Simulation summary

Q: What does PBEsol+DMFT give for hexagonal Gd3NiAl3Ge2 (P-62m)?
A: The electronic heat capacity coefficient γ is 9.009 mJ/(mol K²).

Task: estimate the DFT-r2SCAN result for rhombohedral Ca2RhZn3 (R-3m).
Answer: energy above hull 25 meV/atom, cohesive energy 2.75 eV/atom, states at Fermi level 0.56 per eV per atom, unenhanced Sommerfeld coefficient 7.98 mJ/(mol K²) and density 5.65 g/cm³

Task: estimate the r2SCAN+U result for orthorhombic cobalt chromate (CoCrO4) (Cmcm).
Answer: volume at 300 K 12.04 Å³/atom, density at 300 K 4.02 g/cm³, static bulk modulus 73 GPa, bulk modulus at 0 K 71 GPa, bulk modulus at 300 K 70 GPa and heat capacity at constant pressure at 300 K 109.8 J/(mol K)
Experimentally, CoCrO4 (Cmcm) has a volume of 11.92 Å³/atom (diffraction). Experimentally, CoCrO4 (phase not stated) has a density of 4 g/cm³ (298 K).

Task: estimate the DFT-r2SCAN result for monoclinic La3Zn8Ga3 (C2/m).
Answer: energy above hull 63 meV/atom, cohesive energy 2.74 eV/atom, states at Fermi level 0.38 per eV per atom, unenhanced Sommerfeld coefficient 12.5 mJ/(mol K²) and density 6.96 g/cm³

Q: What does DFT-r2SCAN give for tetragonal Tl8Bi (I4/mmm)?
A: The energy above hull is 10 meV/atom, the cohesive energy is 2.11 eV/atom, the states at Fermi level is 0.44 per eV per atom, the unenhanced Sommerfeld coefficient is 9.36 mJ/(mol K²), the density is 11.13 g/cm³ and the formation energy with spin-orbit coupling is -0.017 eV/atom.

Task: estimate the PBEsol+DMFT result for monoclinic Zn2V2Se3S3 (Pm).
Answer: electronic heat capacity coefficient γ 75.26 mJ/(mol K²)

Q: What does r2SCAN+D4, harmonic give for tetragonal Hf3Se2 (I4/mmm)?
A: The ratio of the lowest phonon gap's upper edge to its lower (1 if there is no gap) by r2SCAN is 1, the zero-point energy by r2SCAN is 26.3 meV per atom and the vibrational entropy at 298 K by r2SCAN is 183.5 J/(mol K).

Q: What does DFT-r2SCAN give for monoclinic Cu6Sn5?
A: The vibrational entropy (50 K) is 58 J/(mol K), the vibrational entropy (100 K) is 173 J/(mol K), the vibrational entropy (200 K) is 336 J/(mol K), the vibrational entropy (298 K) is 439 J/(mol K), the vibrational entropy (600 K) is 628 J/(mol K) and the vibrational entropy (1000 K) is 767 J/(mol K).

Q: What does DFT-r2SCAN give for cubic Cu6InO8 (Fm-3m)?
A: The isochoric heat capacity (50 K) is 39 J/(mol K), the isochoric heat capacity (100 K) is 114 J/(mol K), the isochoric heat capacity (200 K) is 230 J/(mol K), the isochoric heat capacity (298 K) is 291 J/(mol K), the isochoric heat capacity (600 K) is 350 J/(mol K) and the isochoric heat capacity (1000 K) is 364 J/(mol K).

Task: estimate the PBEsol+DMFT result for L12 TiCo3 (+0.75% axial strain in the [111] direction).
Answer: electronic heat capacity coefficient γ 22.940 mJ/(mol K²)

Task: estimate the DFT-r2SCAN result for Sc3Ga5O12 (Ia-3d).
Answer: isochoric heat capacity (50 K) 42 J/(mol K), isochoric heat capacity (100 K) 142 J/(mol K), isochoric heat capacity (200 K) 292 J/(mol K), isochoric heat capacity (298 K) 374 J/(mol K), isochoric heat capacity (600 K) 460 J/(mol K) and isochoric heat capacity (1000 K) 484 J/(mol K)

Q: What does PBEsol+DMFT give for trigonal Pd2VMo2Se10 (P-3m1)?
A: The electronic heat capacity coefficient γ is 30.47 mJ/(mol K²).

Q: What does r2SCAN+rVV10 give for amorphous Ge16Sb21Se40S23 (at.%) (remark: a learned potential made the glass)?
A: The vibrational entropy at 300 K is 4.73 k_B per atom and the zero-point energy is 29.7 meV/atom.

Q: What does DFT-r2SCAN give for tetragonal Ni15GaAl4 (P4/mmm)?
A: The energy above hull is 0.0 meV/atom, the cohesive energy is 4.75 eV/atom, the states at Fermi level is 0.51 per eV per atom, the unenhanced Sommerfeld coefficient is 24.0 mJ/(mol K²) and the density is 8.00 g/cm³.

Q: What does PBEsol+DMFT give for tetragonal Fe2Ru9Cu (P4/mmm)?
A: The electronic heat capacity coefficient γ is 47.09 mJ/(mol K²).

Task: estimate the PBEsol+DMFT result for orthorhombic PtPd2Cd (Cmmm).
Answer: electronic heat capacity coefficient γ 7.056 mJ/(mol K²)